Crystal; Space group; Method; Average volume per atom [Å3/atom]; measured
tetragonal TiCoPtAl; I-4m2, tetragonal; HSE; 13.5; -
orthorhombic niobium ditelluride (NbTe2); Fmm2, orthorhombic; HSE06+D3(BJ); 24.4; NbTe2 (C2/m): volume = 26.20 Å³/atom (diffraction)